DFT results

r²SCAN predicts that the O(1s) photoemission peak of lithium tantalum oxide LiTaO₃ (Pnma, orthorhombic) (reference: IrO2, in space group 136) has a binding energy from the valence band top of 528.26 eV, a binding energy shift of -1.74 eV, an initial state part of the shift of -3.31 eV and a screening part of the shift of 1.58 eV.

r2SCAN+D3(BJ) predicts that the tantalum selenide Ta₂Se (P4/nmm, tetragonal) has a lattice constant a of 3.364 Å, a lattice constant c of 9.907 Å, a density of 13.06 g/cm³, a mean distance to the nearest neighbour of 2.718 Å, a shortest distance from Se to its first shell of neighbours of 2.665 Å and a longest distance from Se to its first shell of neighbours of 2.832 Å. When Ta2Se (P4/nmm) is measured, a = 3.375, c = 9.832 Å (diffraction).

r²SCAN gives K₂Te₂O₅ (C2/c, monoclinic) a depth of the self-trapped electron's level of 1.61 eV, an electron self-trapping energy of 0.68 eV and a depth of the level of an electron self-trapped on Te of 1.61 eV.

r2SCAN+D4 predicts that AgCuSiSe₃ (P2₁, monoclinic) has a formation energy of -0.32 eV per atom.

r²SCAN gives ScMnRu₂ intermetallic (P4/mmm, tetragonal) a log moment slope with log volume of 1.09 and a hydrostatic bulk modulus of 168 GPa.

r²SCAN gives NZP-type CdZr₄P₆O₂₄ an energy above hull of 0.0 meV/atom, a cohesive energy of 6.09 eV/atom and a density of 3.42 g/cm³.

r2SCAN-L predicts that Ga₃AlN₂As₂ (P3m1, trigonal) has a formation energy of -0.21 eV per atom.

BEEF-vdW gives AgCo₅Al₆ intermetallic (Cmmm, orthorhombic) a net magnetic moment of 0.20 μB per atom.

r²SCAN gives MgTi₂Sn intermetallic (P4/mmm, tetragonal) a sizes of spin moments (with spin-orbit coupling, Ti) of 1.13 μB.

mBEEF predicts that the potassium titanium hydride K₂TiH₅ (P4/mmm, tetragonal) has a theoretical band gap of 0.00 eV.

HSE gives interstitial F in La(CN2)F (Cmcm) a transition level above valence band (0/-1) of 0.20 eV and a transition level below conduction band (0/-1) of 3.75 eV.

PBEsol+DMFT gives the beryllium silver titanium sulfide BeAg₂TiS₄ (I4̄2m, tetragonal) a theoretical band gap of 0.99 eV.

r2SCAN+rVV10 gives the potassium holmium protactinium sulfide K₂Ho₂PaS₆ (C2/m, monoclinic) a site moments without 4f moments (Pa) of 0.90 μB.

optB88-vdW predicts that the zinc lead arsenide ZnPbAs₂ (I4̄2d, tetragonal) (at p = 2 GPa) has a volume of 26.7 Å³ per atom.

r²SCAN gives interstitial hydrogen (Hᵢ) in half-Heusler MgLiSb a binding energy of one added H atom of -1.67 eV, a volume that one added H atom takes up of 3.2 Å³ and a change of the cell's net moment with one H atom added of 0.96 μB.

r²SCAN gives the lithium copper oxide Li₃CuO₂ (Ibam, orthorhombic) an energy above hull of 22 meV/atom, a cohesive energy of 4.01 eV/atom and a density of 3.53 g/cm³.

HSE predicts that interstitial hydrogen (Hᵢ) in strontium zinc palladium oxide Sr₂ZnPdO₅ (Cmc2₁, orthorhombic) has a transition level above valence band (+1/0) of 1.20 eV, a transition level below conduction band (+1/0) of 0.72 eV, a transition level above valence band (0/-1) of 1.23 eV and a transition level below conduction band (0/-1) of 0.69 eV.

HSE predicts that NiBa₂TeO₆ (R3̄m, rhombohedral) has a theoretical band gap of 4.30 eV.

r2SCAN+rVV10 gives the thallium samarium actinium selenide Tl₃SmAc₂Se₆ (C2/m, monoclinic) a volume of 32.4 Å³ per atom.

r2SCAN+rVV10 shifted to the HSE06 gap gives C14H18N6 (P-1) an onset of direct absorption at 1 per μm of 5.22 eV, a theoretical onset above band gap of 0.20 eV, an onset of direct absorption at 10 per μm of 5.73 eV, a direct absorption at 589 nm of 0.00 per μm and an efficiency of an ideal solar cell 0.5 μm thick by direct absorption of 0.0 %.

r²SCAN gives the scandium titanium ruthenium oxide ScTiRuO₆ (P3̄1c, trigonal) a quadrupole coupling size (Ti) of 7.12 MHz, a highest NQR line (Ti) of 1.53 MHz, a field gradient Vzz (Ru) of 0.31 ×10²¹ V/m², a field gradient's asymmetry (Ru) of 0.47, a quadrupole coupling size (Ru) of 3.50 MHz and a highest NQR line (Ru) of 1.01 MHz.

r2SCAN+rVV10 with HSE06 band edges gives interstitial O in WO(P2O7) (C2/m) (in the growth that favours it most) a formation energy with Fermi level at valence band top (charge +1) of 1.20 eV, a formation energy with Fermi level at valence band top (charge 0) of 2.44 eV, a formation energy with Fermi level at valence band top (charge -1) of 6.20 eV and a formation energy with Fermi level at valence band top (charge -2) of 8.39 eV.

r²SCAN predicts that HfAg₂LiNaS₄ (P4̄2m, tetragonal) (+2% biaxial (001) strain at constant perpendicular cell length) has a theoretical band gap of 2.12 eV.

r²SCAN predicts that B on Al's site next to C on N's site in wurtzite AlN (P63mc) (remark: B_Al–C_N(+5) has rearranged away from the named sites; B_Al–C_N(+5) may not be converged; C_N(+4) may not be converged) has a binding energy (positive if they attract) (B_Al(+1) + C_N(+4) → B_Al–C_N(+5)) of 2.86 eV.

r2SCAN+rVV10 gives the (0001) surface of RbYO2 (R-3m) a surface energy of 0.77 J/m².

HSE gives monoclinic WNiO₄ (remark: the highest of several in any direction) a LO phonon at Γ of 923 cm⁻¹.

r²SCAN gives MnNiCuGa intermetallic (F4̄3m, cubic) a plasma frequency of 6.37 eV, a rms Fermi velocity of 7.17 ×10⁵ m/s, a resistivity times mean free path of 9.05 ×10⁻¹⁶ Ω m² and a spin polarisation of current of 54 %.

r²SCAN predicts that LaIr intermetallic (P6₃/mmc, hexagonal) (remark: metallic, and in good metals electrons carry most of the heat) has an electronic thermal conductivity by Wiedemann Franz at 300 K of 36 W/(m K), a bulk over shear modulus of 3.20, a longitudinal sound speed of 3.59 km/s, a transverse sound speed of 1.69 km/s, a mean sound speed of 1.90 km/s, a Debye temperature of 193 K and a minimum lattice thermal conductivity of 0.45 W/(m K).

r2SCAN shifted to the HSE06 gap gives the yttrium chromium sulfide YCr₂S₄ (Imma, orthorhombic) a theoretical onset above band gap of 0.36 eV, an onset of direct absorption at 10 per μm of 2.21 eV, a direct absorption at 589 nm of 4.3 per μm and an efficiency of an ideal solar cell 0.5 μm thick by direct absorption of 17.8 %.

r²SCAN predicts that CdGaAsS (R3m) has a percent change of axes for 1 percent of volume (a) of 0.36 and a percent change of axes for 1 percent of volume (c) of 0.28.

r2SCAN + spin-orbit coupling predicts that Sn3SeS3 (P21/m) (remark: The undoped crystal's own electrons and holes change the coefficient by 10 μV/K or more up to 10¹⁹ per cm³ at 300 K, up to 10²⁰ at 600 K and up to 10²⁰ at 900 K, and the second set's often at heavier doping and lower temperature too. Those values, of which some even have their sign reversed, hang on the overlap, and on giving electrons and holes the same relaxation time. r2SCAN can close a real gap. HSE06 gives these bands a gap of 0.20 eV) has a undoped Seebeck coefficient (300 K) of 37 μV/K, a undoped Seebeck coefficient (600 K) of 9 μV/K and a undoped Seebeck coefficient (900 K) of -11 μV/K.

r2SCAN with hybrid band edges gives the GaN/La₀.₅Ti₀.₅O₁.₀₇N₀.₄₆ interface (remark: a learned potential made the glass) a hole barrier of -0.15 eV.